Simulation summary

We ran r²SCAN+rVV10 on 1L Bi2Se3/Hf (10-10) (remark: the sheet didn't stay whole) and found that its unrelaxed work of separation W_sep is 5.660 J m⁻², its vertical separation dz at the interface is 1.47 angstrom, its contact work function is 4.013 eV and its vacuum level (VL) shift due to the added sheet is 1.103 eV.

We ran GGA-PBEsol on LiAgGa2S4 (I-4) (on the lattice of LiAgGa2Se4) (remark: without LO-TO splitting) and found that its highest phonon wavenumber at q = 0 (without LO–TO splitting) is 300 cm-1.

When the (100) surface of Ru2Co3 (C2/m) (7.2 Å film) is calculated with mBEEF (remark: doubtful: it includes the strain energy of another functional's geometry), the surface energy is 2.67 J m⁻².

We ran SevenNet-l3i5 (machine-learned potential) on Cu2AgSn6 (C2/m) and found that its V/N is 23.2 Å³/atom.

We ran r²SCAN on Cu2CdGeTeS3 (Cm) and found that its compression modulus is 69 GPa.

We ran r²SCAN0 on Pb substituting for In (next to 1 In and 3 S) in In3GaSeS3 (Pm) (1 in 12) (remark: doubtful) and found that its computed widest band gap in the vicinity of the Fermi level is 1.343 eV.

When Mg2Cu3In3 (P6_3/mcm) is calculated with r²SCAN, the average Mg Bader charge is 1.56 e, the average Cu Bader charge is -1.01 e and the average In Bader charge is -0.03 e.

We ran WC on the (1 0 0) face of MgScHf (P4/nmm) (11.1 Å thick film) and found that its near-Fermi-level density of states (DOS, window half-width ≈ 0.2 eV) is 1.119 states/eV per atom.

When a N substitutional on C in rhombohedral Al4C3 (6c site (0, 0, 0.22), most favorable growth conditions for this defect) is calculated with r²SCAN with HSE06 band edges (remark: further charges may be stable), the defect formation energy of the +1 charge state for EF at the valence band edge is -1.14 eV and the defect formation energy of the 0 charge state for EF at the valence band edge is 0.99 eV.

We ran r²SCAN on an Ag substitutional on Al in gahnite (ZnAl2O4) (6.25% Ag doping) and found that its lattice parameter a is 8.126 angstrom, its average nearest-neighbor distance at the 6-coordinate dopant site is 2.135 angstrom and its change in average atomic volume is 1.745 %.

When TaRu (P4/nmm) (on the lattice of VRu) is calculated with GGA-PBEsol, the near-Fermi-level density of states (DOS, window half-width ≈ 0.2 eV) is 0.623 states/eV per atom, the Fermi-surface average of vF is 4.594 10⁵ m/s, the free-carrier plasma energy averaged over all directions is 5.993 eV, the Drude ħω_p (ab-plane component) is 6.384 eV, the free-carrier plasma energy in the c direction is 5.124 eV and the ρ × λ (directional average) is 8.361 10⁻¹⁶ Ω m².

When CsBa2SnS4Cl (P2_1/c) is calculated with vdW-DF3-opt2, the computed band gap is 2.50 eV. Measurements on CsBa2SnS4Cl (α, monoclinic) find a band gap of 2.6 eV.

When a Nb substitutional on Si in sinoite (Si2ON2) is calculated with DD-RSH-CAM, the ZPL of the conduction-band-to-defect transition (initial charge state +1) is 4.29 eV, the Franck–Condon relaxation energy on electron trapping by the +1 charge state is 0.96 eV, the avg. phonon energy (e⁻ capture at q = +1) is 115 meV, the lower bound on the Huang–Rhys factor S for electron capture in charge state +1 is 8.3, the classical barrier for electron capture by multiphonon emission at a center of charge +1 is 2.87 eV and the PL peak position for radiative electron capture by the +1 charge state is 3.32 eV.

We ran PET-MAD-S 1.6 (machine-learned potential) on ScPt5Si (P4/mmm) and found that its compression modulus is 185 GPa.

When CdZnSnSb2Te (P3m1) is calculated with r²SCAN+rVV10, the ρ is 5.73 g/cc, the formation energy with respect to competing phases is 43 meV atom⁻¹, the E_coh per atom is 2.61 eV/atom and the density of states at the Fermi energy is 0.07 per eV per atom.

When MgTiCl6 (R-3) is calculated with GGA-PBEsol, the ρ is 2.679 g/cc, the mean NN distance is 2.356 angstrom, the lattice parameter a is 6.089 angstrom, the cell parameter along the c axis is 16.50 angstrom and the mean Cl-site bond distance (CN = 2) is 2.419 angstrom.

When α-LiAlO2 (R-3m) is calculated with GGA-PBEsol, the lowest q = 0 optical phonon frequency ν_opt (minus sign if imaginary) is 255.7 cm-1, the isotropic average of the lattice thermal conductivity tensor at 300 K is 23.90 W/(m K), the κph(300 K) perpendicular to the c axis is 30.70 W/(m K), the c-axis lattice thermal conductivity at 300 K is 10.30 W/(m K) and the average lattice thermal conductivity of the isotopically pure crystal at 300 K is 24.88 W/(m K). Experimentally, LiAlO2 (P41212) has a thermal conductivity of 13.5 W/(m K) (300 K, experimental value quoted from Ortiz et al.).

When Sc4C2As (Cmcm) is calculated with r²SCAN, for its lowest face, the surface formation energy per unit area is 1.13 J m⁻² and the electron work function is 3.48 eV.

When IrSnBi (F-43m) is calculated with r²SCAN, the unscreened plasma energy of the conduction electrons is 5.32 eV, the lowest plasmon energy is 15.75 eV, the negative of the ratio of the real to the imaginary part of the permittivity at 633 nm is 0.00, the solar absorptance αs (opaque) is 43 %, the visible light transmittance of a 10 nm film is 24 % and the mean ε2 over 800–2500 nm (interband only, no Drude term) is 22.

When Ni2AuAl (P4/mmm) (on the lattice of Ni2AuGa) is calculated with LDA, the Fermi-surface average of vF is 2.830 10⁵ m/s and the maximum local spin moment is 0.000 Bohr magnetons.

When Fe2Sn (Pnma) is calculated with r²SCAN, the DOS at the Fermi level is 0.75 per eV per atom.

When a Ge substitutional on As (5-fold site) in Ca2Ni3As4 (P4mm) (1 out of 16) is calculated with LDA, the near-Fermi-level density of states (DOS, window half-width ≈ 0.4 eV) is 0.550 states/eV per atom.

We ran r²SCAN with HSE06 band edges on a F substitutional on O in reidite (ZrSiO4) (I4_1/a) (remark: further charges may be stable) and found that its zero-phonon line for hole capture in charge state 0 is 4.76 eV, its structural relaxation energy after a defect of charge 0 captures a hole is 0.87 eV, its average vibrational quantum for hole capture by a center of charge 0 is 82 meV, its Huang–Rhys factor (lower bound) for hole capture in the 0 charge state is 10.7, its classical barrier ΔEb for non-radiative hole capture in the 0 charge state is 4.34 eV and its peak emission energy Eem for hole capture at charge 0 (if radiative) is 3.89 eV.

We ran r²SCAN on FrIrTeO6 (Imma) and found that its a-axis hole effective mass is 1.4 m0, its hole mass along the b-axis is 2.5 m0 and its hole mass parallel to the c-axis is 5.6 m0.